Calculated properties

Within DFT (LDA), Pb5S2SeTe2 (I4mm, #107) is found to have a cell volume per atom of 29.0 Å³/atom.
TaV2Pd2 (Fmmm) was studied in BEEF-vdW, where its cell volume per atom equals 15.4 Å³/atom.
Within DFT-r2SCAN, NaIn2GaI4 (P2/m, #10) is found to have a cell volume per atom of 38.6 Å³/atom.
Within DFT-r2SCAN, NbMoGaC (P63mc, #186) is found to have a cell volume per atom of 13.8 Å³/atom.
MnFeO4 (P2/c, #13) was studied in r2SCAN+U, where its cell volume per atom equals 9.5 Å³/atom.
Within DFT-PBEsol, ordered CaGa1.5Al0.5 (Cm, #8) is found to have a cell volume per atom of 20.8 Å³/atom.
PtAg3 (Pm-3m) (at 4 GPa) was studied in SCAN, where its cell volume per atom equals 16.0 Å³/atom.
When YAl2Ge2 (P-3m1) is measured, the volume is 20.52 Å³/atom (diffraction). YAl2Ge2 (P-3m1, #164) was studied in DFT-r2SCAN, where its cell volume per atom equals 20.7 Å³/atom.
Within DFT-HSE06, Cs2KMoBrCl5 (I4mm, #107) is found to have a cell volume per atom of 33.4 Å³/atom.
Within optB88-vdW, Nb2PdC (R-3m) is found to have a cell volume per atom of 14.5 Å³/atom.
Within PBEsol+D3(BJ), Na4Br3F (Pm-3m, #221) is found to have a cell volume per atom of 22.2 Å³/atom.
Within r2SCAN+U, TlAg2CuF6 (P-1, #2) is found to have a cell volume per atom of 14.5 Å³/atom.
Within DFT-PBEsol, Ag3ZnIn (P213, #198) is found to have a cell volume per atom of 17.2 Å³/atom.
Y2MgRu5Si2 (P4/mbm, #127) was studied in DFT-r2SCAN, where its cell volume per atom equals 16.2 Å³/atom.
ordered Mo0.125W0.875 (P4/mmm, #123) was studied in DFT-r2SCAN, where its cell volume per atom equals 15.9 Å³/atom.
Within r2SCAN+rVV10, SnGeTe2 (Pm) is found to have a cell volume per atom of 30.1 Å³/atom.